Within r2SCAN+rVV10 with HSE06 band edges, Se vacancy in cinnabar-type HgSe [P3221] (remark: further charges may be stable) is found to have a trap level E$_{t}$ − E$_{v}$ (0/+2) of 0.52 eV and a trap depth E$_{c}$ − E$_{t}$ (0/+2) of 0.91 eV.
Within r2SCAN+rVV10, cadmium sulphide [#160] is found to have a shear modulus of 16.0 GPa, a Young's modulus of 44.3 GPa, a Poisson's ratio ν of 0.38, a density of 4.79 g/cm³, a bulk modulus of 63.0 GPa and a universal anisotropy factor A$_{U}$ of 0.33. Experiment gives CdS (P63mc) a Young's modulus of 45 GPa and a Poisson's ratio of 0.38. Experiment gives CdS (greenockite, P63mc) a density of 4.9 g/cm³ (298 K). Experiment gives CdS (hexagonal, P63mc) a shear modulus of 15 GPa (polycrystal, 293 K) and a bulk modulus of 59 GPa (293 K, polycrystal average from single-crystal data).
Within DFT-r2SCAN, Ti3O [P-31c] is found to have a directionally averaged linear thermal expansion coefficient α$_{L}$ at 100 K of 2.6 10⁻⁶/K, a directionally averaged linear thermal expansion coefficient α$_{L}$ at 200 K of 5.9 10⁻⁶/K, a directionally averaged linear thermal expansion coefficient α$_{L}$ at 300 K of 7.3 10⁻⁶/K, a directionally averaged linear thermal expansion coefficient α$_{L}$ at 400 K of 8.0 10⁻⁶/K, a directionally averaged linear thermal expansion coefficient α$_{L}$ at 500 K of 8.4 10⁻⁶/K and a directionally averaged linear thermal expansion coefficient α$_{L}$ at 700 K of 8.7 10⁻⁶/K. In experiments on Ti3O (phase not stated), the linear thermal expansion coefficient is 3.3 10⁻⁶/K (293 to 373 K).
Within DFT-r2SCAN, Rh$_{5}$Sr$_{2}$Ge$_{4}$ [#69] is found to have an imaginary part of the interband dielectric function at 3 eV of 9.3 and an imaginary part of the interband dielectric function at 5 eV of 6.1.
CuPdEuP$_{2}$ [#119] was studied in DFT-r2SCAN, where its real part ε$_{1}$ of the complex permittivity for 633 nm light equals 0.05 and its imaginary part of the dielectric constant at a wavelength of 633 nm equals 15.
P-type conduction in RhScZnO$_{4}$ [#74] was studied in HSE06 with spin–orbit coupling, where its maximum PF/τ at 300 K equals 9.0 ×10¹⁰ W/(m K² s), its maximum PF/τ at 600 K equals 25 ×10¹⁰ W/(m K² s) and its maximum PF/τ at 900 K equals 36 ×10¹⁰ W/(m K² s).
HfCdBi$_{2}$O$_{6}$ [#146] was studied in DFT-HSE06, where its calculated E$_{g}$^dir equals 4.32 eV, its calculated SOC-corrected band gap equals 3.64 eV and its calculated direct band gap with SOC equals 3.77 eV.
Within DFT-r2SCAN, hexagonal perovskite Nb$_{4}$Ba$_{5}$O$_{15}$ is found to have a static dielectric constant κ of 69. Experimentally, it has a static permittivity of 42 (powder, microwave dielectric resonator).
Within DFT-r2SCAN, La$_{2}$SeSPo [#8] is found to have a highest Γ-point phonon frequency of the simulation cell of 238.8 cm^-1 and a formation energy referenced to the P$\bar{3}$m1 phases of La$_{2}$S$_{2}$Po and La$_{2}$Se$_{2}$Po of 13.67 meV per atom.
Within r2SCAN+rVV10, Zr$_{5}$Si$_{3}$(0001) on top of hexagonal ZnS(0001)A [4H polytype] is found to have a shortest interatomic distance across the interface of 2.51 Å and an interface dipole Δ of -2.63 eV.
HgTbCsSe$_{3}$ [#63] was studied in r2SCAN+rVV10, where its occupied Se 4p band center relative to the valence band maximum equals -1.77 eV.
Within r2SCAN with HSE06 band edges, a F substitutional on O in Sn$_{3}$TiO$_{8}$ [#71] (8m site at (0.24, 0, 0.19)) (remark: further charges may be stable) is found to have an unpaired-spin count for q = +1 of 0.00 and an unpaired-spin count for q = 0 of 1.
C10H26Co3N4O20P4 [P-1] was studied in r2SCAN+U+rVV10, where its saturation magnetization equals 0.060 T.
LaY2Pt [Pnma] was studied in DFT-r2SCAN, where its maximum local moment m$_{max}$ equals 0.08 Bohr magnetons, its saturation magnetization equals 0.08 T and its magnitude of the spin polarization at the Fermi level equals 26 %.
vacancy-ordered double perovskite cesium tellurium chloride was studied in DFT-PBEsol, where its minimum optical phonon frequency ω$_{min}$ at the Γ point (imaginary modes negative) equals 43.97 cm^-1, its average high-frequency dielectric constant equals 3.396, its direction-averaged n(0) equals 1.843 and its birefringence Δn (n$_{e}$ − n$_{o}$) equals 0.000.
Within r2SCAN+rVV10, K$_{6}$TeBr$_{4}$ [#63] is found to have a distance to the convex hull of 34 meV per atom, a cohesive energy of 3.00 eV/atom, a density of 2.74 g/cm³ and a ΔE$_{f}$ with SOC of -1.731 eV/atom.
Within r2SCAN+rVV10, C10H15N5O2 [P-1] is found to have a single-crystal elastic constant C45 of -0.1 GPa, a single-crystal elastic constant C46 of 0.2 GPa and a single-crystal elastic constant C56 of 0.1 GPa.
Zn$_{3}$PtIr$_{2}$La$_{3}$ [#189] was studied in DFT-r2SCAN, where its electronic DOS at the Fermi energy equals 0.52 per eV per atom.
PbCdRb$_{2}$Te$_{4}$ [#121] was studied in DFT-PBEsol, where its K$_{0}$ equals 17 GPa.
Within r2SCAN shifted to the HSE06 gap, TiAlYO$_{5}$ [#55] is found to have a RI at 589 nm (along a) of 2.00, an index of refraction along b at a wavelength of 589 nm of 2.05 and an index of refraction for c-polarized light (589 nm) of 2.03.
Within DFT-r2SCAN, BaSr3Zr4O12 [Pm] is found to have a maximum polar LO phonon wavenumber of 791 cm^-1.
Holes in YScO3 [Imma] was studied in HSE06 with spin–orbit coupling, where its thermopower S with 1e+18 carriers/cm³ at 900 K equals 700 μV K⁻¹, its thermopower S with 1e+19 carriers/cm³ at 900 K equals 503 μV K⁻¹, its thermopower S with 1e+20 carriers/cm³ at 900 K equals 309 μV K⁻¹ and its thermopower S with 1e+21 carriers/cm³ at 900 K equals 146 μV K⁻¹.
VC$_{10}$O$_{6}$N$_{3}$H$_{8}$ [#5] was studied in r2SCAN+rVV10, where its electron effective mass equals 6.40 m0.
PbSrAsBr [R3m] was studied in DFT-HSE06, where its calculated minimum direct energy gap equals 1.811 eV and its median energy of optical transitions equals 4.536 eV.
CTGS [#150] was studied in G₀W₀@r2SCAN (with r2SCAN's spin-orbit coupling added), where its calculated smallest direct gap from G0W0 with spin-orbit coupling equals 6.86 eV and its lowest direct bandgap relative to the fundamental bandgap (one-shot GW with spin-orbit interaction) equals 0.05 eV.
Al$_{3}$Nb$_{2}$Hf$_{2}$ [#191] was studied in DFT-r2SCAN, where its calculated E$_{gap}$ equals 0.0 eV.
Within DFT-r2SCAN, Sn$_{4}$PdRhCa$_{2}$ [#38] is found to have an imaginary part of the interband dielectric function at 0.5 eV of 39, an imaginary part of the interband dielectric function at 0.75 eV of 29, an imaginary part of the interband dielectric function at 1 eV of 22, an imaginary part of the interband dielectric function at 1.25 eV of 19, an imaginary part of the interband dielectric function at 1.5 eV of 16 and an imaginary part of the interband dielectric function at 2 eV of 15.
Within rVV10, CrCa$_{2}$O$_{3}$Br [#129] (remark: not the ground state) is found to have an a-axis lattice constant of 3.873 Å, a c-axis length of 14.61 Å, a density of 3.939 g/cm³ and an average distance from each atom to its closest neighbor of 2.201 Å.
Within DFT-r2SCAN, GaCuSiSe$_{4}$ [#5] is found to have an a-axis lattice constant of 7.964 Å, a unit-cell parameter b of 10.28 Å, a c-axis length of 5.631 Å, a density of 4.863 g/cm³ and an average distance from each atom to its closest neighbor of 2.330 Å. In the lab, GaCuSiSe4 (tetragonal) shows a density of 4.71 g/cm³ (calculated from X-ray cell).
Within DFT-HSE06, Bi$_{3}$Sr$_{3}$Ba$_{2}$ [#193] is found to have a calculated E$_{gap}$ of 0.0 eV.
TiIr2 [C2/m] was studied in DFT-r2SCAN, where its shear modulus equals 157 GPa and its Young's modulus equals 399 GPa.
Ca3RhN3 [P63/m] was studied in DFT-r2SCAN, where its imaginary part of the interband dielectric function at 0.5 eV equals 1.9, its imaginary part of the interband dielectric function at 0.75 eV equals 1.5, its imaginary part of the interband dielectric function at 1 eV equals 6.3, its imaginary part of the interband dielectric function at 1.25 eV equals 7.9, its imaginary part of the interband dielectric function at 1.5 eV equals 3.8 and its imaginary part of the interband dielectric function at 2 eV equals 1.7.